Simulation summary

* tetragonal ordered Mg0.5Hg0.5S in I-42d: r²SCAN powder SHG coefficient 17.4 pm/V, maximum SHG coefficient d for parallel pump and harmonic polarizations 23.8 pm/V, Miller coefficient 0.191 pm/V
* tetragonal CoPt3Al12 in P4/mmm, biaxially strained by -2.25% in the (001) plane: WC density of electronic states g(E) within roughly 0.4 eV on either side of the Fermi level 0.405 states/eV per atom
* LaAuO3 in Ama2: r²SCAN (remark: doubtful) electron effective mass 2.72 m_e
* monoclinic Na2MgZn2Se4 in C2/m: HSE06 calculated smallest valence-to-conduction band separation at the same k-point 2.55 eV, bandgap calculated with spin–orbit coupling (SOC) 2.42 eV
* orthorhombic CaMgAuAl in Amm2: r²SCAN avg. Bader charge (Ca) 1.36 e, avg. Bader charge (Mg) 1.33 e, avg. Bader charge (Au) -3.15 e, avg. Bader charge (Al) 0.47 e
* C14H16N6NiO4S2 in P-1: HSE06 calculated band gap 4.00 eV
* tetragonal Fe3Ni4Ga in I4/mmm, neutral gallium vacancy, supercell of 32 atoms: r²SCAN density of electronic states g(E) within roughly 0.4 eV on either side of the Fermi level 0.590 states/eV per atom, spin polarization near the Fermi level -47.43 %, net magnetic moment of the simulation cell (spin only) 44.79 μB, maximum atom-resolved spin moment 3.072 μB
* AgInS2 in Pna21: r²SCAN average volume per atom 24.6 Å³ per atom [lab value: volume 24.22 Å³/atom (diffraction)]
* tetragonal SrInN in P4/nmm: HSE06 bandgap calculated with spin–orbit coupling (SOC) 0.00 eV
* R-3 ZnGeO3(0001) on P42/nmc HfO2(001): r2SCAN+rVV10 separation work 0.800 J m-2, shortest nearest-neighbor distance across the interface 1.99 Å, interfacial dipole -0.150 eV
* Pt5Zn4In in P4/mmm: r²SCAN closest Pt–Zn contact distance 2.65 Å, closest Pt–In contact distance 2.86 Å
* monoclinic TlCrGeTe3 in P21/m: r2SCAN+rVV10 magnitude of the Cr spin magnetic moment with spin-orbit coupling 3.18 μB, total spin magnetization with SOC 3.01 μB per formula unit
* triclinic C11H10Cl2N2NiO in P-1: r2SCAN+rVV10 electron effective mass 14.00 m_e
* Mn3Al2Sn in P-3m1: LDA magnetic moment 0.70 μB/atom
* Y2Ga7 in P-3m1: r²SCAN formation energy from the elements -0.49 eV/atom
* monoclinic Li7MgGa3Al4O15 in C2/m, neutral gallium vacancy, μ_Ga at the Ga-rich limit: r²SCAN energy of formation 9.14 eV